* rock-salt strontium selenide: DFT (PBEsol) cell volume per atom 30 Å³/atom; vs lab value: volume = 30.23 Å³/atom (diffraction)
* MgZn5Se2Te4 (P3m1): HSE06 hybrid DFT cell volume per atom 28 Å³/atom
* Cd2Hg2SeTe3 (Pmm2): DFT-LDA cell volume per atom 32 Å³/atom
* Zr2ScFe2Cu (I4mm), +1.2% biaxial strain in the (110) plane: PET-OMAD-S (machine-learned potential) cell volume per atom 16 Å³/atom
* Al5PSb4 (I-4), at 1.5 GPa: SCAN cell volume per atom 27 Å³/atom
* Zn6S2TeSe3 (P1), +1.5% uniaxial strain along [001]: r2SCAN meta-GGA cell volume per atom 23 Å³/atom
* Mg2Ir4AlSi3 (P-4m2): r2SCAN meta-GGA cell volume per atom 16 Å³/atom
* WNi2Ir (Pmmn): r2SCAN meta-GGA cell volume per atom 13 Å³/atom
* Zr2TiS4Se2 (P3m1): HSE06+D3 cell volume per atom 23 Å³/atom
* Ti2VNi3 (R-3m): r2SCAN meta-GGA cell volume per atom 13 Å³/atom
* L12 Fe3Pt (Pm-3m): vdW-DF2 cell volume per atom 14 Å³/atom; vs lab value: volume = 14.49 Å³/atom (diffraction)
* CsCdPdF6 (Imma): r2SCAN meta-GGA cell volume per atom 18 Å³/atom